First-principles data

As measured, PdSb2 (Pa-3) has a volume of 22.45 Å³/atom (diffraction). Calculations on PdSb2 [Pa-3] with DFT (LDA) yield a volume of 22 Å³/atom. Calculations on Li$_3$MoF$_6$ [R3] with r²SCAN+U yield a volume of 10 Å³/atom. With r²SCAN+rVV10, we obtain for GdHBr [R-3m] a volume of 21 Å³/atom. Calculations on CoNi$_4$Si$_{10}$ [Immm] with DFT (PBE) yield a volume of 13 Å³/atom. In experiments on unstrained Mg (P63/mmc), the volume is 23.24 Å³/atom (diffraction). With DFT (PBEsol), we obtain for hcp Mg [P63/mmc] (+1.5% biaxial strain in the (10-10) plane) a volume of 23 Å³/atom. With DFT (PBEsol), we obtain for rhombohedral NaN$_3$ (+3% axial strain in the [11-20] direction) (remark: doubtful: the cells may differ in a second way, such as a distortion that only some of them made, so their differences needn't come from the stated change) a volume of 14 Å³/atom. Calculations on Pt2Al3 [P-3m1] with DFT (r2SCAN) yield a volume of 16 Å³/atom. Experiment gives LiBeSb (P63mc) a volume of 16.78 Å³/atom (diffraction). Calculations on LiBeSb [P4/nmm] with rSCAN yield a volume of 18 Å³/atom. When unstrained ZnS (F-43m) is measured, the volume is 20.51 Å³/atom (diffraction). Calculations on zinc-blende ZnS ((001) biaxial strain, ε = -0.8%) with DFT (PBEsol) yield a volume of 19 Å³/atom. With r²SCAN+rVV10, we obtain for Ba$_{15}$SrTi$_{16}$O$_{48}$ [Cm] a volume of 13 Å³/atom. With HSEsol, we obtain for Cu2CdHfTe4 [I-42m] a volume of 29 Å³/atom. Calculations on Cs2MgF4 [Pnma] with DFT (r2SCAN) yield a volume of 22 Å³/atom. Calculations on W$_3$Ni [Pm-3m] with MACE-MPA-0 (machine-learned potential) yield a volume of 15 Å³/atom. Calculations on KMgAs [P4/nmm] with DFT (PBE) yield a volume of 27 Å³/atom. With r²SCAN+D4, we obtain for ZrWMoO8 [P3m1] a volume of 16 Å³/atom. Calculations on PNHBr$_5$ [Cm] with r²SCAN+D4 yield a volume of 31 Å³/atom. Experimentally, YNbO4 (C2/c) has a volume of 12.36 Å³/atom (diffraction). With DFT (PBE), we obtain for YNbO$_4$ [I4$_1$/amd] a volume of 15 Å³/atom. Experiment gives MgO (Fm-3m) a volume of 9.34 Å³/atom (300 K, diffraction). Calculations on MgO [Fm-3m] with DFT (PBE) yield a volume of 10 Å³/atom. As measured, BAs (F-43m) at ambient pressure has a volume of 13.63 Å³/atom (diffraction). Calculations on zinc-blende BAs (under 12 GPa) with DFT (r2SCAN) yield a volume of 13 Å³/atom. With DFT (PBE), we obtain for HfTa$_3$C$_2$N$_2$ [P3m1] (-0.8% axial strain in the [0001] direction) a volume of 12 Å³/atom. In experiments on BaTiO3 (P4mm), the volume is 12.85 Å³/atom (diffraction). With DFT (PBEsol), we obtain for tetragonal perovskite BaTiO$_3$ a volume of 13 Å³/atom. Calculations on AsCl7 [P21/m] with r²SCAN+D4 yield a volume of 33 Å³/atom. As measured, LiAu3 (Pm-3m) has a volume of 15.68 Å³/atom (diffraction). Calculations on LiAu3 [Pm-3m] with DFT (LDA) yield a volume of 15 Å³/atom. Experimentally, K3PS4 (Pnma) has a volume of 26.93 Å³/atom (diffraction). Calculations on K$_3$PS$_4$ [I-43m] with DFT (r2SCAN) yield a volume of 28 Å³/atom. Measurements on unstrained ZnO (P63mc) find a volume of 11.90 Å³/atom (293 K, diffraction). With PET-MAD-S 1.6+D3(BJ) (machine-learned potential), we obtain for ZnO [F-43m] (-1% uniaxial strain along [001]) a volume of 12 Å³/atom. With r²SCAN+rVV10, we obtain for KBeP [C2/m] a volume of 22 Å³/atom. With DFT (r2SCAN), we obtain for Ba$_2$OI$_2$ [Ibam] a volume of 37 Å³/atom. Calculations on LaPt$_2$Si$_2$ [I4/mmm] with DFT (r2SCAN) yield a volume of 18 Å³/atom. With DFT (r2SCAN), we obtain for TaNbN [P4/nmm] a volume of 13 Å³/atom. With r²SCAN+rVV10, we obtain for ClOF$_3$ [P2$_1$2$_1$2$_1$] a volume of 14 Å³/atom. Calculations on ordered Sc$_{0.5}$Ga$_{0.5}$N [R-3m] ((0001) biaxial strain, ε = -0.5%) with DFT (PBE) yield a volume of 11 Å³/atom. Calculations on Cu$_2$RhPt [P4mm] with DFT (PBE) yield a volume of 13 Å³/atom.